We ran r²SCAN on AlCo3U2 (P63/mmc) and found that its C11 is 233 GPa, its C12 is 64.1 GPa, its C13 is 111 GPa, its C33 is 326 GPa and its C44 is 33.5 GPa.
When Ni3Sn (P63/mmc) (-1.6% biaxial strain in the (10-10) plane) is calculated with r²SCAN (remark: without LO-TO splitting), the highest optical phonon frequency at Γ is 290 cm⁻¹.
When the AlxGa1−xN (x = 0.1875)/AlxGa1−xN (x = 0.75) heterojunction on AlN(0001) is calculated with HSE06 + SOC (remark: this method failed a lab check: barrier for holes), the E_v(Al0.1875Ga0.8125N) - E_v(Al0.75Ga0.25N) is 0.616 eV.
When SrNiRhSi2 (I-4m2) is calculated with r²SCAN, the average QTAIM atomic volume of Sr is 17.0 Å3, the average QTAIM atomic volume of Ni is 14.6 Å3, the average QTAIM atomic volume of Rh is 20.7 Å3 and the average QTAIM atomic volume of Si is 17.1 Å3.
When Co2FeB (110) (Pnma) (CoB-terminated, with FeCo beneath) is calculated with r²SCAN, the magnetic moment within the atomic spheres of the uppermost Co atoms is 1.77 μ_B and the magnetic moment within the atomic spheres of the uppermost Fe atoms is 3.07 μ_B.
We ran r²SCAN+rVV10 on PbF4 (I4/mmm) and found that its average QTAIM atomic volume of Pb is 12.9 Å3 and its average QTAIM atomic volume of F is 14.4 Å3.
When an O vacancy defect (Vac_O) in weberite-type TaLa3O7 (16h position, fractional coordinates 0.12, 0.32, 0.53) is calculated with HSE06 (remark: By its imaginary polar vibration the perfect crystal would distort at 0 K, and these numbers are for the undistorted form), the (2+/+) thermodynamic transition level above the valence band edge is 4.22 eV, the (2+/+) thermodynamic transition level below the conduction band edge is 0.78 eV, the (−/2−) thermodynamic transition level above the valence band edge is 4.97 eV and the (−/2−) thermodynamic transition level below the conduction band edge is 0.03 eV.
We ran r²SCAN on Ti4ScN5 (011) (Immm) (Sc-terminated, with N beneath) and found that its work function Φ is 2.89 eV.
We ran r²SCAN + SOC on electrons in CsNa2BO3 (Pmmn) and found that its Seebeck coefficient α for a doping density of 1e+18/cm³ at 300 K is -387 μV K⁻¹, its Seebeck coefficient α for a doping density of 1e+19/cm³ at 300 K is -198 μV K⁻¹ and its Seebeck coefficient α for a doping density of 1e+20/cm³ at 300 K is -61 μV K⁻¹.
When BiZnBa2As (P21/m) is calculated with r²SCAN + SOC (remark: The undoped crystal's own electrons and holes change the coefficient by 10 μV/K or more up to 10¹⁸ per cm³ at 600 K and up to 10¹⁹ at 900 K, and the second set's often at heavier doping and lower temperature too. Those values hang on the gap, and on giving electrons and holes the same relaxation time. r2SCAN usually makes a gap too narrow. HSE06 gives these bands a gap of 0.57 eV), the undoped thermopower at 300 K with ∇T along the direction of best electrical conduction is 406 μV K⁻¹, the undoped thermopower at 600 K with ∇T along the direction of best electrical conduction is 214 μV K⁻¹, the undoped thermopower at 900 K with ∇T along the direction of best electrical conduction is 138 μV K⁻¹, the intrinsic S at T = 600 K along the principal axis with the second-largest σ is -48 μV K⁻¹ and the intrinsic S at T = 900 K along the principal axis with the second-largest σ is -22 μV K⁻¹.
When RuB2 (R-3m) is calculated with r²SCAN, the formation energy per atom is -0.27 eV per atom.
When Mo2V7 (100) (C2/m) (9.0 Å slab) is calculated with r²SCAN+rVV10, the DOS within ~0.2 eV of E_F is 1.092 states/eV per atom.
In experiments on InN (P63mc), the thermal conductivity is 120 W/(m K) (295 K). When InN (F-43m) is calculated with r²SCAN, the κ_l,avg (300 K) is 119.7 W/m-K and the κ_l,avg (300 K, no isotope scattering) is 121.3 W/m-K.
We ran r²SCAN+rVV10 on C4H4N2 (P21/c) and found that its pressure derivative of the band gap is -119 meV/GPa, its calculated bandgap volume deformation potential α_V is 1.38 eV, its calculated direct band gap deformation potential ∂E_g,dir/∂ln V is 0.67 eV and its bulk modulus (K) is 11.5 GPa.
When InSrAsO (P63mc) (T = 300 K) is calculated with r²SCAN, the median MFP of heat-carrying phonons is 26 nm, the median v_g (heat carriers) is 2.1 km s⁻¹ and the median lifetime of heat-carrying phonons is 12 ps.
We ran r²SCAN on Eu3Ga8 (Immm) and found that its μ_0M is 1.02 T and its spin polarization P at the Fermi energy is 48 %.